Crystal; Symmetry; System; measured; Theory; Remark; Result
Cr3Si; Pm-3n; -; volume = 11.81 Å³/atom (diffraction); DFT-PBEsol; -; volume 11 Å³ per atom
rhodium orthovanadate; Cmcm, No. 63; Si_V center; -; DFT-r2SCAN; -; "room-temperature width of the acceptor's emission band 0.30 eV; defect's Huang-Rhys factor 1.8"
diantimony tritelluride; Pnma, No. 62; two-dimensional (2D) nanosheet, 2 ML; -; DFT (LDA); -; cleavage energy 0.3 J/m²
rutile ruthenia; -; ε_[110] = -0.5%, uniaxial; unstrained RuO2 (P42/mnm): volume = 10.46 Å³/atom (diffraction); GFN1-xTB (tight binding); -; volume 11 Å³ per atom
V₆RhGa; Pm3̄, No. 200; -; -; DFT-r2SCAN; -; "phonon-limited resistivity at 300 K along the best direction in r2SCAN 97.47 μΩ cm; ratio of the highest to the lowest resistivity by direction in r2SCAN 1; phonon-limited resistivity at 77 K by Ziman's formula in r2SCAN 10.31 μΩ cm; rise of the phonon-limited resistivity with temperature at 300 K in r2SCAN 0.385 % per K; Drude lifetime of the electrons at 300 K in r2SCAN 6.1 fs; plasma energy in r2SCAN 2.88 eV"
dichromium pentoxide; Pmmn, No. 59; two-dimensional (2D) nanosheet, 2 ML; -; rev-vdW-DF2; doubtful; cleavage energy 0.3 J/m²
LiCrO₃; Pnma, No. 62; -; -; r²SCAN+U; -; energy of formation -1.8 eV per atom
Cs₂HgPdCl₆; I4/mmm, No. 139; -; volume = 30.03 Å³/atom (diffraction); DFT-HSE06; -; volume 32 Å³ per atom
Ca₃Ga₂Ti₃O₁₂; Ia3̄d, No. 230; -; -; r²SCAN, of the electrons alone, at long wavelengths; -; "refractive index 1.965; birefringence 0.000"
LuRh6SbAs3; P-6m2; -; -; DFT-PBEsol; -; net moment 0.0 μB per atom
wurtzite aluminium nitride; P6₃mc, No. 186; +2.4% (0001) biaxial strain, out-of-plane dimension fixed; unstrained AlN (wurtzite, P63mc): band gap = 6.02 eV (298 K); DFT-HSE06; -; computed band gap 4.9 eV
Ti3Co5Ni15P6; R3m; -; -; r²SCAN, from the Fermi surface; -; mean plasma frequency 1.26 eV
Li₂CuGe; F4̄3m, No. 216; -; -; PBEsol with the coupling to phonons; -; Sommerfeld coefficient γ 3.20 mJ/(mol K²)
NaLiBa₂F₆; P4/mmm, No. 123; -; -; DFT-r2SCAN; -; "density 5.07 g/cm³; cohesive energy 4.89 eV/atom"
LuPt₂; Fd3̄m, No. 227; -; -; DFT-PBE; -; energy of formation -1.1 eV per atom
ZrMo₂N₃; Cmc2₁, No. 36; -; -; MACE-MPA-0 (machine-learned potential); -; bulk modulus 283 GPa
FeNbCl₆; P1, No. 1; -; -; r²SCAN+U; the magnetic order is undecided; "largest atomic moment 3.56 μB; magnetisation 0.17 T; lead of parallel spins over the best other order -9 meV per magnetic atom"
Be(OH)F; Pmn2₁, No. 31; -; -; GLLB-SC; -; computed band gap in GLLB-SC 10.55 eV
TlBiCl₄; Cmmm, No. 65; (010) slab, 15.2 Å slab; -; DFT (LDA); -; surface electron affinity 4.9 eV
hcp Re; P63/mmc; -; -; DFT-PBEsol; -; "density of states within about 0.2 eV of the Fermi level 0.788 states/eV per atom; Drude plasma energy (mean over directions) 7.746 eV; Drude plasma energy (in the basal plane) 7.122 eV; Drude plasma energy (along c) 8.862 eV; resistivity times mean free path, ρλ (mean over directions) 5.823 10⁻¹⁶ Ω m²; resistivity times mean free path, ρλ (in the basal plane) 6.855 10⁻¹⁶ Ω m²"
δ-Al₃Ni₂; P3̄m1, No. 164; -; -; DFT-PBEsol; -; resistivity times mean free path, ρλ (along c) 18.32 10⁻¹⁶ Ω m²
As₃Se₄I; R3m, No. 160; -; -; PBE+D3; -; energy of formation -0.1 eV per atom
ZnAl₂P₂I₂; Fmm2, No. 42; two-dimensional (2D) nanosheet, 2 ML; -; PET-MAD-S 1.6+D3(BJ) (machine-learned potential); -; cleavage energy 0.3 J/m²
LaBe₂H₇; R3̄m, No. 166; -; -; DFT-r2SCAN; -; energy of formation -0.3 eV per atom